DFT results

Ba2Nb3VO12 (barium niobium vanadium oxide) [P1, no. 1]; r²SCAN, of the electrons alone, at long wavelengths; refractive index: 2.193; birefringence: 0.080
K2LiS3C3N3 [Pna21, no. 33]; r²SCAN, for one domain at 0 K; size of the longitudinal piezoelectric coefficient d along c: 2.7 pC/N
Sc2Ni2Ge [Immm]; r2SCAN meta-GGA; volume: 16 Å³ per atom
CsCl-type RuHf; PBE+SOC; formation energy: -0.8 eV per atom; vs expt.: formation enthalpy -183.6 kJ/mol (calorimetry)
Ir-In compound IrIn4 [P4/mmm, no. 123]; r2SCAN meta-GGA; density: 8.82 g/cm³; energy above competing phases: 38 meV/atom; cohesive energy: 3.53 eV/atom; states at Fermi level: 0.45 per eV per atom
RbMoOCl5 [Imm2]; r²SCAN+rVV10; magnetic moment: 0.0 μB per atom
ordered AlAs0.5Sb0.5 [P-4m2, no. 115], -1% biaxial strain parallel to (001); rSCAN; volume: 26 Å³ per atom
RuSi (ruthenium monosilicide) [P63/mmc, no. 194]; r2SCAN meta-GGA; density of states within about 0.2 eV of the Fermi level: 0.491 states/eV per atom; energy relative to the CsCl type structure: 239.8 meV/atom
MgSnN2 (magnesium tin nitride) [R3m, no. 160], under uniaxial strain of +1% in the [0001] direction; DFT (PBE); energy relative to the unstrained cell: 0.847 meV/atom; uniaxial stress, positive in tension: 1.952 GPa
PbTm2Se4 (lead thulium selenide) [Pnma, no. 62]; r²SCAN+rVV10 (remark: 4f moments left out); magnetic moment: 0.0 μB per atom
BiCl3 [Fddd]; r²SCAN+rVV10; formation energy: -1.2 eV per atom; vs expt.: BiCl3 (phase not stated): formation enthalpy -379 kJ/mol (298 K)
zinc-blende cadmium telluride, +2.25% biaxial strain parallel to (111); Stillinger-Weber (force field); energy relative to the unstrained cell: 6.073 meV/atom; mean in-plane stress, positive in tension: 1.224 GPa
Sn4SbSe3 [Pm-3m, no. 221]; r2SCAN meta-GGA; magnetic moment: 0.0 μB per atom
TaTe2 (tantalum ditelluride) [R-3m, no. 166]; r²SCAN+D3; volume: 27 Å³ per atom; vs expt.: TaTe2 (C2/m): volume 26.32 Å³/atom (diffraction)
Cu2SnTe3 (copper tin telluride) [Imm2, no. 44]; r2SCAN meta-GGA; magnetic moment: 0.0 μB per atom
(001) Sc4YCO4 surface [I4/m, no. 87]; r2SCAN meta-GGA; work function: 2.7 eV